Calculated properties

Within r2SCAN+rVV10, C₆H₁₃NO₄ (space group P2/c) is found to have a calculated minimum vertical gap between the valence and conduction bands of 4.18 eV.
BiNb3O9 (space group P21/m) was studied in r²SCAN, where its mean Bader atomic volume of bismuth equals 16.8 Å^3, its mean Bader atomic volume of niobium equals 9.1 Å^3 and its mean Bader atomic volume of oxygen equals 13.7 Å^3.
Within r²SCAN, Ca3Pb (space group Pm-3m) is found to have an electric field gradient V_zz at Ca of -0.71 ×10²¹ V/m², an EFG asymmetry (Ca) of 0.00, an unsigned quadrupole coupling constant (QCC) of Ca of 0.696 MHz, a highest zero-field quadrupole resonance frequency of the Ca nuclei of 0.149 MHz and an electric field gradient V_zz at Pb of 0.00 ×10²¹ V/m².
A (100) slab of IrLuSi₃ (space group I4mm) was studied in r²SCAN, where its surface energy σ equals 1.29 J m⁻².
La4C4S3O (space group Cm) was studied in r²SCAN, where its mean electronic dielectric constant ε_∞ equals 5.326 and its n_∞ (orientational average) equals 2.308.
Within r²SCAN, MnNi2Zn (space group Fm-3m) (remark: metallic, and in good metals electrons carry most of the heat) is found to have a B/G of 2.06, a v_l of 5.68 km/s, a transverse sound velocity of 3.09 km/s, a mean sound speed of 3.44 km/s, a Debye temperature θ_D of 449 K and a minimum phonon thermal conductivity of 1.3 W/m-K.
Within r2SCAN+rVV10, SrLaAgSe3 (space group Cmcm) is found to have a convex hull distance ΔE_hull of 19 meV per atom, an atomisation energy per atom of 4.71 eV atom⁻¹ and a crystal density of 5.81 g/cm^3.
Within r2SCAN shifted to the HSE06 gap, Nd3TaO7 (space group Cmcm) is found to have a RI (long-wavelength limit) of 2.03, an ion-clamped dielectric constant of 4.11, an optical constant n at 589 nm of 2.07, a Δn (long-wavelength limit) of 0.039, a double refraction for 589 nm light of 0.044 and an Abbe number of 38.
Within r2SCAN shifted to the HSE06 gap, Tm₂HoRb₃O₆ (space group C2/m) is found to have a refractive index n for 589 nm light polarised normal to (001) of 1.81, an index of refraction along b at a wavelength of 589 nm of 1.87 and a n (E ∥ a, λ = 589 nm) of 1.87.
Within r2SCAN+D3(BJ), ScAs3Te6 (space group R3m) is found to have a reciprocal of the direction-averaged inverse hole effective mass of 0.291 m_0.
NiSO₄·H₂O (space group C2/c) (300 K) was studied in r2SCAN+U, where its cubic anharmonicity of the forces at classical thermal amplitudes as a percentage of the harmonic term equals 14.
Within r²SCAN, Mn13Si2 (space group P-1) is found to have an avg. Bader charge (Mn) of 0.12 e and an avg. Bader charge (Si) of -0.76 e.
TcNa₃KO₅ (space group C2/m) was studied in r²SCAN, where its E_f equals -1.78 eV atom⁻¹.
Within r2SCAN+rVV10, As₂S₅ (arsenic pentasulfide) (space group Fdd2) is found to have an electron effective mass along [010] of 0.47 m_0, an electron effective mass along [001] of 1.7 m_0 and an electron effective mass m_e* along the a direction of 2.5 m_0.
Within r2SCAN with spin–orbit coupling, conduction-band electrons in SnMgCa (space group Pnma) (remark: The undoped crystal's own electrons and holes change the coefficient by 10 μV/K or more up to 10²⁰ per cm³ at 300 K, up to 10²⁰ at 600 K and up to 10²⁰ at 900 K, and the second set's often at heavier doping and lower temperature too. Those values hang on the overlap, and on giving electrons and holes the same relaxation time. r2SCAN can close a real gap. HSE06 gives these bands no gap) is found to have a S at carrier concentration 1e+18 cm⁻³ and T = 600 K of -40 μV K⁻¹, a S at carrier concentration 1e+19 cm⁻³ and T = 600 K of -46 μV K⁻¹, a S at carrier concentration 1e+20 cm⁻³ and T = 600 K of -91 μV K⁻¹ and a S at carrier concentration 1e+21 cm⁻³ and T = 600 K of -87 μV K⁻¹.
Within r²SCAN, a (001) slab of Fe₅B₆ (space group Cmmm) (terminated by a half-occupied layer of Fe₂B₄ over Fe₃B₂) is found to have an average surface stress (f_xx + f_yy)/2 (positive in tension) of 1.7 N/m.
PbRhTiLi (space group F4̄3m) was studied in r²SCAN, where its atomic volume equals 16.1 A^3/atom.
Within r²SCAN, a (101) slab of Au₂SrO₄ (space group I4₁/a) (terminated by a half-occupied layer of Au over Sr) is found to have a surface energy σ of 1.71 J m⁻².
Within r²SCAN, Cs₂LiLaB₂O₆ (space group Pbcm) is found to have an atomic volume of 15.9 A^3/atom. As measured, it has a volume of 15.85 Å³/atom (296 K, diffraction).
A V_Mg center in Mg₂Na₁₄Te₉ (space group P3̄) was studied in r2SCAN+rVV10 with HSE06 band edges (remark: further charges may be stable), where its ZPL (e⁻ capture at q = -1) equals 1.16 eV, its E_rel (e⁻ capture at q = -1) equals 0.51 eV, its mean energy of the phonons coupled to electron capture by a center of charge -1 equals 19 meV, its Huang–Rhys factor S (lower bound, electron capture, q = -1) equals 27.3, its classical activation energy for non-radiative electron capture by a centre of charge -1 equals 0.21 eV and its emission peak energy for radiative electron capture in charge state -1 equals 0.65 eV.
CrI₂Cl (space group C2/m) was studied in r2SCAN+U+rVV10, where its in-plane m_h* equals 1.3 m_0, its hole DOS mass m_dh equals 1.1 m_0, its valence band effective density of states N_v at room temperature equals 2.9e+19 per cm³, its spacing between the uppermost valence band and the next one of like spin equals 0.48 eV and its absolute energy difference between the majority- and minority-spin VBMs equals 0.13 eV.
Within r²SCAN, Pt₇Co₃ (space group C2/m) is found to have a density of states at the Fermi energy of 0.84 per eV per atom.
Within r²SCAN, Zn₄AuAg (space group F4̄3m) is found to have a reflectance at a wavelength of 450 nm of 74 %, a reflectance at a wavelength of 550 nm of 71 %, a reflectance at a wavelength of 633 nm of 65 % and a reflectance at a wavelength of 650 nm of 65 %.
Within HSE, a (010) slab of SrSb₂ (space group P2₁/m) (film 8.7 angstroms in thickness) (remark: doubtful: it includes the strain energy of another functional's geometry) is found to have a surface energy σ of 0.49 J m⁻².
Within r2SCAN+U, Co2(AsO4)Cl (space group P21/m) (remark: without LO-TO splitting) is found to have a highest-frequency Γ mode without LO–TO splitting of 933 cm-1.
Sn2O3 (space group R-3) was studied in r2SCAN+rVV10 and r2SCAN, where its band center of the strongest IR absorption equals 466 cm-1, its intensity of the strongest IR band equals 1387 km/mol, its total IR intensity equals 3879 km/mol and its highest polar LO phonon frequency equals 659 cm-1.
Within r²SCAN, YMg3Pd (space group P21/m) is found to have a density of states at the Fermi energy of 0.46 per eV per atom.
The (111) surface of EuHg (space group Pm-3m) (ending in half a plane of Hg over Eu) was studied in r²SCAN, where its out-of-plane displacement of outer mercury atoms (positive away from the slab centre) equals -0.31 Å.
Within r²SCAN, Cr₂Ti₄Ge₅ (space group Ibam) is found to have a maximum on-site magnetic moment of 2.41 μB, a J_s of 0.00 T, a spin polarization ratio at the Fermi energy (absolute value) of 0.00 % and an energy change from FM to the most stable non-FM ordering of -148 meV per magnetic atom.
A V_Sr center in rock-salt strontium telluride (space group Fm3̄m) was studied in r2SCAN+rVV10 with HSE06 band edges, where its (2−/−) double acceptor level above the valence band equals 0.79 eV and its (2−/−) double acceptor level below the conduction band equals 1.66 eV.
Sn₂PdBa (space group R3̄m) was studied in r²SCAN, where its wavelength of the reflectance dip equals 500 nm and its dip reflectance equals 39 %.
A Hg_Zn center (site 2 of 2) in Zn₃Pd₅Sr₄ (space group P6̄m2) (1-in-9 replacement) was studied in HSE, where its average DOS within approximately ±0.4 eV of the Fermi level equals 0.311 states/eV per atom.